With HSE06, we obtain for tetragonal C2Sr a volume per atom of 19.1 Å³ per atom. In the lab, it shows a volume of 19.09 Å³/atom (diffraction).
With r²SCAN, we obtain for the Pd-Cd compound Pd5Cd (P2/m) a volume per atom of 15.5 Å³ per atom.
Calculations on HfPt5Al4 (P4/mmm) with GGA-PBEsol yield a lowest Γ-point phonon frequency excluding acoustic modes (imaginary reported as negative) of 48.08 cm^-1.
Calculations on MnAl (Pm-3m) (+1.5% uniaxial strain along [111]) with r²SCAN (remark: doubtful) yield a volume per atom of 14.0 Å³ per atom.
With r²SCAN+rVV10, we obtain for Ag2CdSe3SiTe (Cm) an effective electron mass in the b direction of 0.12 m_e, a conduction-band effective mass at 5° from the a axis of 0.13 m_e and a conduction-band effective mass at 5° from the normal to the (001) plane of 0.14 m_e.
With r²SCAN, we obtain for magnesium rhodium silicide (MgRhSi) (Pnma) an imaginary dielectric function ε_2 (interband only) at 3 eV of 10 and an imaginary dielectric function ε_2 (interband only) at 5 eV of 8.3.
Calculations on SrPt2AlSn (P4/nmm) with r²SCAN yield a principal EFG component V_zz at the Sn site of -2.04 ×10²¹ V/m² and an asymmetry parameter of the electric field gradient at Sn of 0.00.
With PET-OMat-S (machine-learned potential), we obtain for CaNi3ZnAl (P2/m) a bulk modulus K of 102 GPa.
Calculations on the Ru-Ni-Sn compound Ru2NiSn3 (Cmmm) with vdW-DF-cx yield an E_f of -0.05 eV/atom.
With r²SCAN, we obtain for the Y-Pt-Zn compound YPtZn3 (P21/m) an E_f of -0.64 eV/atom.
Calculations on Ag2BGaO4 (I-4) (biaxial ε_∥ = +1.5%, (001) plane) with GGA-PBEsol yield an elastic strain energy of 1.754 meV/atom and a mean in-plane stress σ_∥ (positive = tensile) of 1.635 GPa.
With r²SCAN with HSE06 band edges, we obtain for F on Se's site in Cu2CdGeSe4 (Pmn21) (site 4b at 0.23 0.85 0.86, in the growth that favours it most) an E_f(q = +1, E_F = E_VBM) of 0.83 eV and an E_f(q = -1, E_F = E_VBM) of 2.35 eV.